Reported measurements

| compound | volume of the unit cell [Å³], experimental |
|---|---|
| V3S4 (P63/m, 14 atoms per cell, 295 K, diffraction) | 237.9 |
| ThHg3 (P63/mmc, Z = 2, diffraction) | 191.5 |
| Co3S4 (cubic, Fd-3m, Z = 8) | 830.3 |
| RbC4O6N5H2 (Pc, Z = 2, 170 K, diffraction) | 436.1 |
| CeIrIn5 (P4/mmm, Z = 1, single crystal, single-crystal diffraction) | 163.9 |
| AsPdSe (P213, Z = 4, diffraction) | 226.4 |
| CdC5ON6H5I (P21/c, 76 atoms per cell, 296 K, diffraction) | 1096 |
| FeCl3 (R-3, hexagonal axes, 24 atoms per cell, 298 K) | 553.7 |
| TaO (NaCl type, Fm-3m, 8 atoms per cell) | 86.47 |
| SrHF (PbCl2-type (cotunnite), partial H/F order, Pnma, Z = 4, 300 K, Pnma setting, powder neutron diffraction) | 180.4 |
| PrGaGe (LaPtSi-type tetragonal, I41md, Z = 4, 300 K, powder XRD) | 263.5 |
| Cs3Zr2I9 (P63/mmc, 28 atoms per cell, diffraction) | 1179 |